DFT results

cubic vanadium monoxide was studied in B3LYP, where its spin moment of V equals 2.18 μB. SrFe2P2 (space group I4/mmm) was studied in DFT-PBEsol, where its lattice constant a equals 3.783 Å, its lattice constant c equals 11.07 Å, its density equals 5.477 g/cm³, its mean distance to the nearest neighbour equals 2.374 Å and its mean distance from Sr to its 22 nearest neighbours equals 3.407 Å. Experimentally, it has a = 3.825, c = 11.612 Å (crystal structure determination). Within r2SCAN with HSE06 band edges, O-site N (N_O) in CaSc2TiO6 (space group R3) (site 9b at 0.02 0.33 0.12) is found to have an emission width at 300 K (electron capture at charge 0) of 0.69 eV. Within r2SCAN+rVV10, CdTe(111)A [F-43m] covered by GaF3(0001) [R-3c], lattice match 2 is found to have a work of separation of 1.07 J/m², a shortest distance across of 2.27 Å and an interface dipole of 1.90 eV. Within r2SCAN+rVV10, BiO2(111) [C2/c] covered by MoSi2(110) [I4/mmm] is found to have a shortest distance across of 1.64 Å and an interface dipole of -2.03 eV. Within DFT-r2SCAN, amorphous Si56Al37Zr7 oxynitride with 6% N (remark: a learned potential made the glass) is found to have a static dielectric constant of 6.485. Within DFT-r2SCAN, the (100) face of Sr4Ga(CN2)N3 (space group P21/c) (outermost layer N, subsurface C) is found to have a surface energy of 0.8 J/m2. MgTl2Se4 (space group P-42m) was studied in PET-OMAD-S (machine-learned potential), where its volume equals 29 Å³/atom. beta-Sr2SiO4 (space group P21/c) was studied in DFT-r2SCAN, where its formation energy equals -3.3 eV/atom. In the lab, Sr2SiO4 (P21/c) shows a formation enthalpy of -2329 kJ/mol (monoclinic). Within DFT-PBEsol, LiMgPtPb (space group F-43m) is found to have a volume of 18 Å³/atom. Within DFT-r2SCAN, CmF3 (space group P63/mmc) is found to have a calculated band gap with spin-orbit coupling of 3.67 eV. Hf5AlPb2 (space group I4/mcm) was studied in optPBE-vdW, where its density of states within about 0.4 eV of the Fermi level equals 0.837 states/eV per atom. Zr4AuIn3 (space group P4/mmm) (spin-orbit: if heavy) was studied in the bands' velocities (r2SCAN, with PBEsol's spin-orbit correction), where its plasma energy in r2SCAN, with any correction for spin-orbit coupling equals 3.76 eV. Within r2SCAN+SOC, CdSc2S4 thiospinel is found to have a undoped conductivity over relaxation time (900 K) of 0.0017 ×10¹⁸ per Ω m s. Within DFT-HSE06, KGdTe2 (space group R-3m) is found to have a calculated least direct gap of 1.94 eV and a calculated band gap with spin-orbit coupling of 1.67 eV. Within r2SCAN+U+rVV10 shifted to the HSE06 gap, C12H24Cl2N4NiO18Sr2 (space group P-1) is found to have an onset of direct absorption at 1 per μm of 4.29 eV, a calculated onset above band gap of 0.45 eV, an onset of direct absorption at 10 per μm of 4.60 eV, a direct absorption at 589 nm of 0.00 per μm and an efficiency of an ideal solar cell 0.5 μm thick by direct absorption of 0.0 %.